Simulation summary

cubic zinc sulfide, (001) biaxial strain, ε = +1%
functional: DFT-PBEsol
volume per atom: 19.4 Å^3/atom
measured: unstrained ZnS (F-43m): volume 19.84 Å³/atom (diffraction)

Rb2ThF6 (P-62m, No. 189)
functional: hybrid DFT (HSE06)
volume per atom: 17.7 Å^3/atom
measured: volume 17.29 Å³/atom (diffraction)

YbNi4P2 (P42/mnm, No. 136)
functional: DFT (r2SCAN)
volume per atom: 12.5 Å^3/atom
measured: volume 12.75 Å³/atom (diffraction)

Mg2CdBi2 (Pbcn, No. 60)
functional: DFT (r2SCAN)
volume per atom: 29.2 Å^3/atom

zincblende zinc oxide
functional: DFT (r2SCAN)
volume per atom: 11.9 Å^3/atom
measured: ZnO (P63mc): volume 11.90 Å³/atom (293 K, diffraction)

TaW3 (Fm-3m, No. 225)
functional: DFT (LDA)
volume per atom: 15.7 Å^3/atom

diyttrium carbide (Y2C) (R-3m, No. 166)
functional: DFT (r2SCAN)
volume per atom: 23.2 Å^3/atom
measured: volume 22.71 Å³/atom (diffraction)

cubic vanadium carbide
functional: DFT (r2SCAN)
volume per atom: 9.0 Å^3/atom
measured: volume 9.14 Å³/atom (diffraction)

BeZrSi (P63/mmc)
functional: DFT-PBEsol
volume per atom: 14.3 Å^3/atom

wurtzite boron nitride, external pressure of 9 GPa
functional: DFT-PBEsol
volume per atom: 5.8 Å^3/atom
measured: BN (F-43m) at ambient pressure: volume 5.91 Å³/atom (diffraction)

LiBaPb2MgF9 (Cm, No. 8)
functional: hybrid DFT (HSE06)
volume per atom: 13.9 Å^3/atom

gadolinium borate (GdBO3) (P-1, No. 2)
functional: DFT (r2SCAN)
volume per atom: 12.2 Å^3/atom
measured: GdBO3 (P63/mmc): volume 12.60 Å³/atom (diffraction)

Hg2CdSe (P4/mmm)
functional: r2SCAN+rVV10
volume per atom: 24.9 Å^3/atom

lanthanum sulfate (La2(SO4)3) (C2/c, No. 15)
functional: DFT (r2SCAN)
volume per atom: 14.8 Å^3/atom

Heusler HfCu2Al (Fm-3m, No. 225)
functional: DFT (LDA)
volume per atom: 14.0 Å^3/atom

BiAl(BO3)2 (R-3, No. 148)
functional: hybrid DFT (HSE06)
volume per atom: 10.2 Å^3/atom

CrO2Cl2 (Fmm2, No. 42)
functional: DFT-PBE
volume per atom: 32.7 Å^3/atom

LaB3N4 (P-6m2, No. 187)
functional: DFT (r2SCAN)
volume per atom: 11.2 Å^3/atom

WNbCSi (P3m1, No. 156)
functional: DFT (r2SCAN)
volume per atom: 13.2 Å^3/atom

CuGa2Te3I (Cm)
functional: r2SCAN+rVV10
volume per atom: 30.3 Å^3/atom

TiTaNbAl5 (P4/mmm, No. 123)
functional: r2SCAN+SOC
volume per atom: 16.1 Å^3/atom

trigonal yttrium oxyfluoride
functional: DFT-PBEsol
volume per atom: 12.9 Å^3/atom
measured: volume 13.10 Å³/atom (diffraction)

K2C3O7 (P21, No. 4)
functional: DFT (r2SCAN)
volume per atom: 15.0 Å^3/atom

AgAl (P-3m1)
functional: DFT-PBE
volume per atom: 17.1 Å^3/atom
measured: AgAl (R-3m): volume 17.18 Å³/atom (diffraction)

TaWCSi (R3m)
functional: DFT-PBE
volume per atom: 13.7 Å^3/atom

NbSiSb (P4/nmm, No. 129)
functional: vdW-DF-cx
volume per atom: 18.1 Å^3/atom

CaRh2O4 (Pmmn, No. 59)
functional: DFT (r2SCAN)
volume per atom: 12.4 Å^3/atom
measured: CaRh2O4 (Pnma): volume 10.48 Å³/atom (diffraction)

Ac2CrMoO6 (P21/m, No. 11)
functional: r2SCAN+U
volume per atom: 13.2 Å^3/atom

TiRuCN (P3m1, No. 156)
functional: DFT-PBEsol
volume per atom: 11.2 Å^3/atom

MnFeO3 (Cc, No. 9)
functional: r2SCAN+U
volume per atom: 10.2 Å^3/atom

Pb3CdI8 (R-3m, No. 166)
functional: r2SCAN+rVV10
volume per atom: 40.5 Å^3/atom

tetragonal lead titanate (P4mm, No. 99)
functional: PET-MAD-S 1.6 (machine-learned potential)
volume per atom: 13.1 Å^3/atom
measured: volume 12.62 Å³/atom (298 K, diffraction)